Simulation summary

Task: estimate the DFT (r2SCAN) result for ruthenium-99 Mössbauer spectra of La5RuPb3 (P63/mcm, No. 193).
Answer: isomer shift against Ru metal (Ru) 0.47 mm/s, quadrupole coupling (Ru) -0.04 mm/s, field gradient Vzz (Ru) -0.47 ×10²¹ V/m² and field gradient's asymmetry (Ru) 0.00

Task: estimate the DFT (r2SCAN) result for Ti4Mo3Ni (Pmmm).
Answer: electrons per atom (filled shells, Ti 3d) 2.9, band centre from the Fermi level (filled shells, Ti 3d) -1.60 eV, electrons per atom (filled shells, Mo 4d) 5.5, band centre from the Fermi level (filled shells, Mo 4d) -1.76 eV, electrons per atom (filled shells, Ni 3d) 8.8 and band centre from the Fermi level (filled shells, Ni 3d) -2.25 eV

Task: estimate the PET-MAD-S 1.6 (machine-learned potential) result for Au2ZnSiSeTe3 (P1).
Answer: energy of formation -0.1 eV per atom

Task: estimate the PET-OMat-S (machine-learned potential) result for Pb9SnBi2 (P4/mmm, No. 123).
Answer: bulk modulus 42 GPa

Q: What does r2SCAN+rVV10 give for amorphous Si-Ca-O-N (cation ratio Si:Ca = 95:5, N/(N+O) = 0.52) (remark: a learned potential made the glass)?
A: The harmonic heat capacity (100 K) is 0.197 J/(g K), the harmonic heat capacity (150 K) is 0.348 J/(g K), the harmonic heat capacity (200 K) is 0.484 J/(g K), the harmonic heat capacity (250 K) is 0.602 J/(g K), the harmonic heat capacity (300 K) is 0.702 J/(g K) and the harmonic heat capacity (400 K) is 0.853 J/(g K).

Task: estimate the r2SCAN shifted to the HSE06 gap result for LiBeP (P4/nmm, No. 129).
Answer: theoretical onset above band gap 1.27 eV, onset of direct absorption at 10 per μm 3.87 eV, direct absorption at 589 nm 0.00 per μm and efficiency of an ideal solar cell 0.5 μm thick by direct absorption 3.5 %

Q: What does DFT (r2SCAN) give for BaSr2Al4 (Immm, No. 71)?
A: The electrons per atom (filled shells, Ba 5p) is 6.0, the band centre from the Fermi level (filled shells, Ba 5p) is -13.43 eV, the electrons per atom (filled shells, Al 3p) is 2.8 and the band centre from the Fermi level (filled shells, Al 3p) is -1.43 eV.

Q: What does DFT (r2SCAN) give for Y3Mg3IrZn2 (P-62m, No. 189)?
A: The mean Bader basin volume (Y) is 18.2 Å³, the mean Bader basin volume (Mg) is 8.1 Å³, the mean Bader basin volume (Ir) is 47.5 Å³ and the mean Bader basin volume (Zn) is 36.7 Å³.

Q: What does DFT (r2SCAN) give for Sr2BeSi (R3m, No. 160)?
A: The mean energy of a set of vacancies is 1.67 eV.

Q: What does DFT (r2SCAN) give for LaRhIrO6 (P-31c) (at 600 K)?
A: The lattice thermal conductivity (a) is 2.8 W/(m K), the lattice thermal conductivity (b) is 2.8 W/(m K) and the lattice thermal conductivity (c) is 2.2 W/(m K).

Task: estimate the r2SCAN+rVV10 with HSE06 band edges result for Fm-3m Ar(100) on I-42m Ag2ZnSnS4(001).
Answer: valence offset (film less substrate) -5.53 eV and conduction offset (film less substrate) 3.56 eV

Task: estimate the vdW-DF3-opt2 result for hexagonal La2O2S (P-3m1, No. 164).
Answer: energy of formation -3.3 eV per atom
In the lab, it shows a formation enthalpy of -3.573 eV/atom (powder, average of compiled experimental values).

Q: What does DFT (r2SCAN) give for NaYO2 (C2/c)?
A: The density is 4.40 g/cm³, the energy above competing phases is -124 meV/atom and the cohesive energy is 5.77 eV/atom.

Task: estimate the DFT (PBEsol) result for the neutral point defect Hf_{Y} in YHf2N3 (Immm, No. 71) (supercell size: 30 atoms, reference: pure elements).
Answer: defect formation energy 0.1 eV

Task: estimate the r2SCAN + SOC result for p-type conduction in NaSCN (Pnma, No. 62).
Answer: Seebeck coefficient at 900 K (doping 1e+18 per cm³) 773 μV/K, Seebeck coefficient at 900 K (doping 1e+19 per cm³) 575 μV/K, Seebeck coefficient at 900 K (doping 1e+20 per cm³) 377 μV/K and Seebeck coefficient at 900 K (doping 1e+21 per cm³) 185 μV/K

Q: What does DFT (r2SCAN) give for Hf2ZrMn (Cmcm, No. 63)?
A: The volume is 21 Å³ per atom.

Q: What does DFT (r2SCAN) give for Ce2Ru2Sn (Cmmm, No. 65)?
A: The field gradient Vzz (Ru) is -17.6 ×10²¹ V/m², the field gradient's asymmetry (Ru) is 0.28, the quadrupole coupling size (Ru) is 196 MHz, the highest NQR line (Ru) is 57.9 MHz, the field gradient Vzz (Sn) is -23.1 ×10²¹ V/m² and the field gradient's asymmetry (Sn) is 0.08.

Task: estimate the r2SCAN+rVV10 result for the 237Np Mössbauer spectrum of CsRbNpS3 (C2/c).
Answer: isomer shift against NpAl2 (Np) -8 mm/s

Q: What does r2SCAN+rVV10 give for amorphous TaTiLaOx (Ta:Ti:La = 61:26:13) (remark: a learned potential made the glass; this method failed its lab check; its conductivities tend to be low)?
A: The Allen-Feldman thermal conductivity (600 K) is 0.849 W/(m K).

Task: estimate the r2SCAN with HSE06 band edges result for interstitial H in SrGeTeO6 (P312) (in the growth that favours it most).
Answer: formation energy with Fermi level in mid gap 0.22 eV

Q: What does DFT (r2SCAN) give for Y8O7 (Fm-3m)?
A: The shear modulus is 65 GPa and the Young's modulus is 169 GPa.

Q: What does DFT (r2SCAN) give for Sc2AgZn3 (Pmm2, No. 25)?
A: The states at the Fermi level per eV per atom of its element (Sc 3d) is 1.12, the states at the Fermi level per eV per atom of its element (Ag 4d) is 0.055 and the states at the Fermi level per eV per atom of its element (Zn 3d) is 0.012.

Task: estimate the DFT (r2SCAN) result for Co2NiIr (P2/m, No. 10).
Answer: theoretical band gap with spin-orbit coupling 0.00 eV

Q: What does DFT (r2SCAN) give for SrTi2SnO6 (R3m, No. 160)?
A: The energy of formation is -2.9 eV per atom.